crystal, symmetry, system, method, remark, result, measured
K3Na2LiI6, "C2/m, no. 12", -, r2SCAN+rVV10, -, hull distance 19 meV atom⁻¹; atomization energy per atom 2.83 eV/atom; mass density 3.53 g/cc; formation energy per atom including spin-orbit coupling -1.531 eV/atom, -
Ca3AlN3, P21/c, "Al on Ca's site, site 4e at 0.35 0.72 0.8", r2SCAN with HSE06 band edges, further charges may be stable, transition level (-/+) above E_v 3.09 eV; transition level (-/+) below E_c 0.55 eV, -
SmCoC2, "Amm2, no. 38", -, r²SCAN, -, energy of the highest-frequency phonon mode 160 meV, -
Mo5B6(131), "Cmmm, no. 65", -, r²SCAN, -, surface energy 2.3 J/m^2, -
Cu2SiO3, "Cmc21, no. 36", "biaxial ε_∥ = -1.6%, (100) plane", PET-MAD-S 1.6+D3(BJ) (machine-learned potential), -, lowest zone-center optical phonon frequency (negative if imaginary) 54.41 1/cm, -
NaAlSTe, "I212121, no. 24", -, GGA-PBEsol, -, enthalpy of formation -0.9 eV/atom, -
Ta2PtS6, C2/m, -, r2SCAN+rVV10, -, n(Pt 5d) per atom summed over filled states 8.5; Pt 5d-band center vs. E_F (occupied states) -3.57 eV; n(Ta 5d) per atom summed over filled states 3.6; n(S 3p) per atom summed over filled states 4.4; S 3p-band center vs. E_F (occupied states) -3.57 eV, -
vanadia, "C2/c, no. 15", -, HSE, -, theoretical E_gap 3.0 eV, "V2O5 (Pmmn): band gap = 2.06 eV (powder, diffuse reflectance)"
BiHgInS4, "Imma, no. 74", -, HSE, -, theoretical smallest valence-to-conduction band separation at the same k-point 1.69 eV; bandgap calculated with spin–orbit coupling (SOC) 0.97 eV; theoretical direct band gap with SOC 1.66 eV, -
ScIn2N3, "P-3m1, no. 164", -, QSGW, -, theoretical minimum vertical band gap 2.409 eV, -
C12H10MgO5S, C2/c, "N on O's site, site 8f at 0.02 0.24 0.97", DD-RSH-CAM, -, acceptor level (-/0) above E_v 2.88 eV; acceptor level (-/0) below E_c 3.15 eV, -
MgSn5Te6, C2/m, at 300 K, r2SCAN+rVV10, -, frequency at which the normalised accumulated lattice thermal conductivity for 100 nm crystallites reaches 50% 38 1/cm; frequency at which the normalised accumulated lattice thermal conductivity for 100 nm crystallites reaches 90% 85 1/cm, -
AgInZrS4, "Imma, no. 74", temp. 300 K, r²SCAN, -, "single-grain lattice thermal conductivity κ_l (a axis, 100 nm grain) 1.3 W/(m·K); lattice contribution to the thermal conductivity along b within one grain of size 100 nm 0.88 W/(m·K); c-axis lattice thermal conductivity of a single 100 nm grain 0.90 W/(m·K)", -
Fe3Ni, "P4/mmm, no. 123", -, r²SCAN, -, shear modulus of elasticity 82 GPa; E-modulus 215 GPa, -
Ca2RhPd3Ga4, "P-4m2, no. 115", -, r²SCAN, -, interband part of Im ε(ω) at a photon energy of 0.5 eV 97; interband part of Im ε(ω) at a photon energy of 0.75 eV 70; interband part of Im ε(ω) at a photon energy of 1 eV 37; interband part of Im ε(ω) at a photon energy of 1.25 eV 31; interband part of Im ε(ω) at a photon energy of 1.5 eV 22; interband part of Im ε(ω) at a photon energy of 2 eV 14, -
Ti2Ni, "I4/mmm, no. 139", "biaxial ε_∥ = +1.2%, (001) plane", GGA-PBEsol, -, lowest zone-center optical phonon frequency (negative if imaginary) 175.7 1/cm, -